{"compound": "CaGaInPd2", "space_group": "P4/nmm", "method": "DFT-r2SCAN", "volume-normalized absorption cross section of a small nanosphere in water (400–700 nm) [μm²/μm³]": 35, "volume-normalized absorption cross section of a small nanosphere in water (700–1350 nm) [μm²/μm³]": 3.6}
{"compound": "Si0.90625Sn0.09375/Si0.6875Ge0.28125Sn0.03125 on Si0.5Ge0.5(001)", "method": "HSE06 + spin-orbit coupling", "Ec(second layer) - Ec(first layer) [eV]": 0.112, "Ev(first layer) - Ev(second layer) [eV]": -0.025, "computed band gap Eg of the first layer [eV]": 0.839, "computed band gap Eg of the second layer [eV]": 0.927}
{"compound": "Ag2GeRb2S4", "space_group": "C2/c", "method": "r2SCAN+rVV10", "average volume per atom [A^3/atom]": 26, "measured": "volume = 26.06 Å³/atom (diffraction)"}
{"compound": "AgBO2 (silver metaborate)", "space_group": "Cc", "system": "oxygen self-interstitial (O_i)", "method": "r2SCAN with HSE06 band edges", "remark": "further charges may be stable", "(-/2-) double acceptor level above the valence band [eV]": 1.74, "(-/2-) double acceptor level below the conduction band [eV]": 1.04}
{"compound": "CGaHfTa", "space_group": "P6_3mc", "method": "DFT-r2SCAN", "magnetization M [μ_B/atom]": 0.0}
{"compound": "IF5 (iodine pentafluoride)", "space_group": "Cmc2_1", "method": "DFT (LDA)", "lowest optical-branch frequency at the BZ center (negative for an imaginary mode) [1/cm]": -60.02}
{"compound": "SiYZn11", "space_group": "C2/m", "method": "DFT-r2SCAN", "Re(ε) at 633 nm": -11, "Im(ε) at 633 nm": 43}
{"compound": "CrSe4Te2W2", "space_group": "P3m1", "system": "external pressure of 4 GPa", "method": "DFT-HSE06", "computed energy band gap [eV]": 1.1}
{"compound": "Te (tellurium)", "space_group": "R-3m", "method": "r2SCAN + spin-orbit coupling", "spin-orbit-induced spin splitting in the valence band [meV]": 0.00, "valence-band linear Rashba/Dresselhaus spin-splitting coefficient [eV Å]": 0.00, "spin-orbit-induced spin splitting in the conduction band [meV]": 0.00, "spin-splitting coefficient αCB [eV Å]": 0.00}
{"compound": "As2Cu2GeSiZr2", "space_group": "P-4m2", "method": "DFT-r2SCAN", "ε2^inter(3 eV)": 15, "ε2^inter(5 eV)": 12}
{"compound": "Ge3Si3Sn2", "space_group": "Cm", "method": "DFT (LDA)", "average volume per atom [A^3/atom]": 23}
{"compound": "AmBa2NpO6", "space_group": "C2/m", "method": "r2SCAN+U", "NN Np–O separation [angstrom]": 2.13, "NN Am–O separation [angstrom]": 2.25, "NN Ba–O separation [angstrom]": 2.67}
{"compound": "Gd8Mo5O48W7", "space_group": "P1", "method": "HSE06, on the structure from r2SCAN, of the electrons alone, at long wavelengths", "refractive index": 1.596, "n_max − n_min": 0.002}
{"compound": "Ba8Ca3", "space_group": "C2/m", "method": "DFT-r2SCAN", "elastic modulus c44 [GPa]": 8.7, "elastic modulus c55 [GPa]": 7.9, "elastic modulus c66 [GPa]": 3.1, "elastic modulus c15 [GPa]": -0.8, "elastic modulus c25 [GPa]": -2.3, "elastic modulus c35 [GPa]": 5.1}
{"compound": "Ca3CuIn3Si2", "space_group": "P31m", "system": "neutral oxygen at an interstitial site (O_i), 27-atom simulation cell", "method": "DFT-PBEsol", "electronic DOS in a window of about ±0.4 eV centered on the Fermi energy [states/eV per atom]": 0.293}
{"compound": "AlF6Sc", "space_group": "Fm-3m", "system": "using the YAlF6 cell parameters", "method": "r2SCAN+D3(BJ)", "lowest optical-branch frequency at the BZ center (negative for an imaginary mode) [1/cm]": 114.5, "orientationally averaged electronic relative permittivity εr,∞": 1.980, "directionally averaged long-wavelength refractive index": 1.407, "extraordinary minus ordinary refractive index": 0.000}